Computed values

At the HSE06 level, monoclinic PaSc2Na2Se6 (C2/m) shows a calculated band gap of 1.72 eV.
At the r2SCAN level, alpha-Ti ((11-20) plane strained biaxially by -0.5%) shows a calculated band gap of 0.00 eV. Measurements on unstrained Ti (P63/mmc) find a band gap of 0 eV (a metal, no gap).
According to r2SCAN+rVV10, orthorhombic Ru2AuAgSe5 (Pca21) (spin-restricted) has a calculated band gap of 0.00 eV.
According to HSE06, C8H24AsInSi2 (P-1) has a calculated band gap of 4.76 eV.
At the r2SCAN level, trigonal Zr4Mg2CN (P-3m1) shows a calculated band gap of 0.00 eV.
At the HSE06 level, rhombohedral Ge2SiAs (R-3) shows a calculated band gap of 0.94 eV.
At the HISS level, Ta3Nb5Au2 (Amm2) (at 8 GPa) shows a calculated band gap of 0.00 eV.
At the HSE06 level, cubic WZnSrBaO6 (F-43m) shows a calculated band gap of 4.52 eV. Experimentally, WZnSrBaO6 (Fm-3m) has a band gap of 3.5 eV (powder, 295 K, diffuse reflectance).
According to r2SCAN+U, LiCoSiO4 (Imma) has a calculated band gap of 3.02 eV.
According to G0W0 with spin-orbit coupling, rhombohedral SnCa2Br6 (R-3m) has a calculated band gap of 3.87 eV.
According to HSE06, monoclinic C10H10CoN12O2 (P21/c) has a calculated band gap of 3.59 eV.
At the HSE12s level, tetragonal Ni4EuSb2 (I4/mcm) shows a calculated band gap of 0.00 eV.
At the HISS level, rhombohedral Mo2Ti3Si2C7 (R3m) shows a calculated band gap of 0.00 eV.
According to LDA, tetragonal AlCu4Y5 (P4/mmm) has a calculated band gap of 0.00 eV.
At the HSE06 level, tetragonal GaCuFe2 (I4/mmm) shows a calculated band gap of 0.00 eV.
According to r2SCAN, a (001)-oriented slab of InAu3 (thickness ≈ 10 Å, Sb substituted for the outermost In) has a calculated band gap of 0.00 eV.